Simulation summary

compound; space group; case; functional; B_0 [GPa]; measured
orthorhombic SiS₂; Ibam; ε_biax = -2.4% in the (100) plane; PBE+D3(BJ); 20; -
ZrNi₂Si₂; I4/mmm; -; PET-OMAD-S (machine-learned potential); 167; -
TaWN; P3m1; -; DFT-r2SCAN; 317; -
MoB2; P63/mmc; -; PET-OMAD-S (machine-learned potential); 272; MoB2 (R-3m): bulk modulus 296 GPa (powder, synchrotron XRD in diamond anvil cell)
TaMo; Pm3̄m; -; DFT-PBEsol; 249; -
Rb2LiLaH6; Fm-3m; no spin; DFT-r2SCAN; 18; -
InBP₂; P3m1; -; PET-OMAD-S (machine-learned potential); 89; -
Ba₂CePtO₆; Fm3̄m; -; DFT-r2SCAN; 153; -
gamma-MoC; P6̄m2; -; DFT-r2SCAN; 364; -
2H-SnS2; P-3m1; +0.8% biaxial strain in the (0001) plane; PBE+D3(BJ); 35; SnS2 (berndtite, P-3m1): bulk modulus 29 GPa (single crystal, linear P-V fit to 5 GPa, static compression)
periclase (MgO); -; -; PET-OMAD-S (machine-learned potential); 163; bulk modulus 160 GPa (periclase, single crystal, 298 K, adiabatic)
GdHfOs₂; Fm3̄m; -; DFT-r2SCAN; 184; -